First-principles data

Task: estimate the r²SCAN result for La6CuIn5 (Cmmm).
Answer: La 5d PDOS per atom integrated over occupied states 2.2, occupied La 5d band center relative to the Fermi level -1.69 eV, La 4f PDOS per atom integrated over occupied states 0.1, occupied La 4f band center relative to the Fermi level -0.99 eV, Cu 3d PDOS per atom integrated over occupied states 9.7 and occupied Cu 3d band center relative to the Fermi level -2.53 eV

Task: estimate the BLYP result for Ag4CaPd (F-43m, no. 216).
Answer: ΔHf -0.29 eV/atom

Q: What does vdW-DF2 give for A-type Ce2O3?
A: The ΔHf is -3.73 eV/atom.
When it is measured, the formation enthalpy is -1800 kJ/mol, or -3.731 eV/atom (powder, 298.15 K, combustion calorimetry).

Task: estimate the r2SCAN+rVV10 result for C18H12N2O4Zn (P-1, no. 2).
Answer: E_above_hull 199 meV/atom, atomisation energy per atom 5.35 eV/atom and density 1.61 g/cc

Q: What does r²SCAN give for VMnCoAl (P4mm)?
A: The net magnetization is 0.05 μB/atom.

Q: What does r²SCAN give for La3N5P (I4/mcm, no. 140)?
A: The density is 6.61 g/cc.

Q: What does r2SCAN+rVV10 give for C4H10CaN2O5 (P-1, no. 2)?
A: The first-neighbor distance r(O–H) is 0.98 Å, the first-neighbor distance r(N–H) is 1.01 Å, the first-neighbor distance r(C–H) is 1.09 Å, the first-neighbor distance r(C–O) is 1.26 Å and the first-neighbor distance r(Ca–O) is 2.37 Å.

Task: estimate the r2SCAN+rVV10 shifted to the HSE06 gap result for MoP4Rb6 (P6_3mc, no. 186).
Answer: refractive index n (λ → ∞) 2.47, ε∞ 6.09, 589 nm refractive index 3.56, long-wavelength Δn 0.053, refractive-index anisotropy at 589 nm 0.340 and direct absorption onset at α = 1 μm⁻¹ 1.53 eV

Task: estimate the GGA-PBEsol result for O6PtSeSr (P312, no. 149).
Answer: elastic modulus C13 61.03 GPa, elastic modulus C33 126.7 GPa, elastic modulus C44 43.96 GPa, polycrystalline Poisson's ratio ν (Hill average) 0.306, longitudinal sound velocity vl (polycrystalline) 5.316 km/s and aggregate shear-wave velocity VS 2.811 km/s

Task: estimate the r2SCAN+U result for AgC2FeO6 (R-3, no. 148).
Answer: bulk/shear modulus ratio 2.60, longitudinal wave velocity 5.50 km/s, transverse acoustic velocity 2.77 km/s, mean acoustic wave velocity 3.11 km/s, characteristic Debye temperature Θ 418 K and minimum lattice thermal conductivity κ_min 1.3 W/(m·K)

Task: estimate the r2SCAN+rVV10 shifted to the HSE06 gap result for PbY2Br2 (R-3m).
Answer: calculated absorption threshold measured from the band-gap energy 0.67 eV, direct absorption onset at α = 10 μm⁻¹ 1.00 eV and ideal solar cell efficiency for a 0.5 μm thick absorber with direct absorption only 3.5 %

Q: What does r2SCAN+rVV10 give for CrSe2 (P6_3/mmc, no. 194)?
A: The shear modulus is 22.8 GPa, the modulus of elasticity is 57.0 GPa, the ν is 0.25, the density is 5.75 g/cc, the bulk modulus under hydrostatic loading is 31.9 GPa and the universal anisotropy is 3.2.

Task: estimate the r2SCAN+U result for B2CrO6Zn (R-3, no. 148).
Answer: pressure derivative of the band gap 5.6 meV/GPa, calculated band-gap deformation potential dE_g/d ln V -0.98 eV, calculated volume deformation potential of the minimum direct band gap -1.01 eV, log-log slope of magnetic moment versus volume 0.62 and bulk modulus under hydrostatic loading 173 GPa

Task: estimate the MS2 result for a neutral Ca vacancy in CaO4Pd2 (I4_1/a, no. 88) (28-atom cell, chemical potentials of the pure elements) (remark: doubtful: it includes the strain energy of another functional's geometry).
Answer: ΔEf 9.34 eV

Task: estimate the r²SCAN result for CaNi4Si2 (I4/mcm, no. 140).
Answer: unscreened plasma frequency 3.54 eV, root-mean-square Fermi velocity 3.75 ×10⁵ m/s, ρλ 15.7 ×10⁻¹⁶ Ω m², lowest plasma frequency ωp 3.12 eV, highest plasma frequency ωp in any direction 4.26 eV and ρλ product along the best axis 10.9 ×10⁻¹⁶ Ω m²

Q: What does r2SCAN+rVV10 give for LaTe (100) on SiO2 (110) [I-42d]?
A: The minimum atom–atom distance between film and substrate is 2.09 Å.

Task: estimate the r2SCAN+rVV10 result for As2La6SeTe3 (C2/m, no. 12).
Answer: mean Bader charge on lanthanum atoms 1.56 e, mean Bader charge on arsenic atoms -1.85 e, mean Bader charge on tellurium atoms -1.37 e and mean Bader charge on selenium atoms -1.54 e

Q: What does r²SCAN give for the (102) surface of AgCuAl2S4 (I-42m) (ending in S over AgCuAl2S2, from the bulk band edges)?
A: The surface electron affinity χ is 3.80 eV.

Q: What does r2SCAN+rVV10 give for the TiN (100)–ML MoTe2 interface?
A: The Wad (unrelaxed) is 0.812 J/m², the sheet-to-surface distance is 3.04 Å, the contact work function is 2.86 eV and the VL shift on addition of the two-dimensional layer is 1.02 eV.

Task: estimate the r²SCAN result for Ag2S3SeY2 (Cm, no. 8) (300 K).
Answer: lattice heat conductivity 1.6 W/(m·K), kL (no isotope scattering) 1.6 W/(m·K), κL at 100 nm grain size 1.2 W/(m·K), lattice component of thermal diffusivity 0.93 mm²/s, CV per unit volume 1.74 MJ/(m³ K) and anharmonic phonon linewidth as a percentage of phonon frequency (weighted by heat capacity) 4.1

Task: estimate the GGA-PBEsol result for Cd2Mg2Se3Te (Pm, no. 6).
Answer: lowest zone-center optical phonon frequency (negative if imaginary) 29.83 cm⁻¹

Q: What does r²SCAN give for Ir2ScSn2 (Pmmn, no. 59)?
A: The elastic tensor component C11 is 237 GPa, the elastic tensor component C12 is 109 GPa, the elastic tensor component C13 is 129 GPa, the elastic tensor component C22 is 238 GPa, the elastic tensor component C23 is 95.1 GPa and the elastic tensor component C33 is 231 GPa.

Task: estimate the r²SCAN result for CuTiZn (P4/nmm, no. 129).
Answer: average Bader volume of Ti 12.7 Å3, average Bader volume of Cu 15.4 Å3 and average Bader volume of Zn 13.4 Å3

Q: What does r2SCAN+rVV10 give for BaCdHSb (P4/nmm, no. 129)?
A: The Vzz at the Ba nucleus is 7.26 ×10²¹ V/m², the η of the EFG at Ba is 0.00, the Ba quadrupolar coupling magnitude is 41.4 MHz, the highest ν_NQR(Ba) is 20.7 MHz, the Vzz at the Cd nucleus is -2.60 ×10²¹ V/m² and the η of the EFG at Cd is 0.00.